At the PBEsol+DMFT level, Fe3NiB2 (Fmm2) shows a Sommerfeld constant of 96.36 mJ/(mol K²).

According to r²SCAN+rVV10, PdO2 (#166) has a vibrational entropy at 50 K of 3.0 J/(mol K), a vibrational entropy at 100 K of 9.6 J/(mol K), a vibrational entropy at 200 K of 26.7 J/(mol K), a vibrational entropy at 298 K of 44.7 J/(mol K), a vibrational entropy at 600 K of 87.6 J/(mol K) and a vibrational entropy at 1000 K of 123.6 J/(mol K).

According to r²SCAN+rVV10, chalcopyrite InCuTe2 has an average atomic volume at 300 K of 30.06 Å^3/atom, a theoretical density at a temperature of 300 K of 5.99 g/cm3, a static bulk modulus B_0 of 52 GPa, a bulk modulus K at T = 0 K of 51 GPa, a bulk modulus K at T = 300 K of 50 GPa and a heat capacity C_p at 300 K of 97.6 J/(mol K). When it is measured, the volume is 29.33 Å³/atom (diffraction), the density is 6.1 g/cm³ (chalcopyrite) and the bulk modulus is 36 GPa.

At the PBEsol+DMFT level, Zn2TiSi (#123) shows a Sommerfeld constant of 3.048 mJ/(mol K²).